[HSE12s] YCuS2 (C2/m): calculated band gap = 2.7 eV
[HSE12s] B3N2P (Imm2), (100)-plane biaxial strain: -1%: calculated band gap = 1.7 eV
[HSE06 with spin-orbit coupling] CuAlSnGeAs4 (I-4): calculated band gap = 0.5 eV
[DFT-HSE06] In2Ga2N3As (Cm), (010) surface, 6.8 Å film: calculated band gap = 1.3 eV
[r2SCAN+U+rVV10] CoSnNbO6 (P21): calculated band gap = 2.3 eV
[DFT-r2SCAN] Sc2InAl (Pmmm): calculated band gap = 0.0 eV
[DFT-r2SCAN] Pa3SbN4 (P4/mmm): calculated band gap = 0.3 eV
[HISS] TaIrGe (P-43m): calculated band gap = 0.0 eV; vs expt.: TaIrGe (cubic half-Heusler (LiAlSi-type), F-43m): band gap = 1.64 eV (ceramic, 300 K, UV-vis diffuse reflectance)
[r2SCAN+rVV10] Na2BaGeTe4 (I-42m): calculated band gap = 0.3 eV
[DFT-PBEsol] Fe2Ni9Si (P4/mmm): calculated band gap = 0.0 eV
[SOGGA11-X] BaZrPb2O6 (P4mm): calculated band gap = 3.5 eV
[MS1] orthorhombic perovskite yttrium indate, (010)-plane biaxial strain: -0.8%: calculated band gap = 3.2 eV; vs expt.: unstrained YInO3 (P63cm): band gap = 3.8 eV (powder, diffuse reflectance edge)
[DFT-HSE06] CsRb3Pd2H8 (P-4), at p = 2 GPa: calculated band gap = 4.3 eV
[DFT-r2SCAN] CdMnPa2O8 (C2): calculated band gap = 1.9 eV
[DFT-r2SCAN] Pb4STe3 (P4/mmm), +1% uniaxial deformation along [001]: calculated band gap = 0.5 eV
[r2SCAN+rVV10] Tl2Hg2PdBr8 (C2/m): calculated band gap = 1.5 eV